Computed values

* Ca2ScIr2 [Immm]: r²SCAN density ρ 7.63 g/cm³, cohesive energy E_c 5.07 eV atom⁻¹, total DOS at the Fermi energy 0.45 per eV per atom
* MoSeTe, 2D sheet, two monolayers in the same orientation, tellurium above selenium: HSE06@PBE computed electronic band gap 1.24 eV
* 1T-NbTe2 [P-3m1, no. 164]: PBE (remark: doubtful: it relaxed to a cell whose proportions differ from the given one's by over 8%) volume 28.5 Å^3/atom [observed: NbTe2 (C2/m): volume = 26.20 Å³/atom (diffraction)]
* YOs3B2 (yttrium osmium boride) [P6/mmm, no. 191]: r²SCAN highest Γ-point phonon frequency without LO–TO splitting 654 cm^-1, minimum optical vibrational frequency -37 cm^-1
* ordered Hf0.5Ti0.5 [P4/mmm, no. 123]: PBEsol computed electronic band gap 0.00 eV
* β-CsCl: PBE bulk modulus 12 GPa [observed: CsCl (CsCl structure, Pm-3m): bulk modulus = 17.12 GPa (Murnaghan fit to 45 kbar, piston displacement compression)]
* CaMg2 intermetallic [P6/mmm, no. 191]: PBEsol electronic density of states near the Fermi level (within about 0.4 eV) 0.733 states/eV per atom
* cubic perovskite CdRbF3, neutral Cd vacancy, 40-atom supercell: PBEsol (remark: doubtful) M_tot per cell 0.000 μB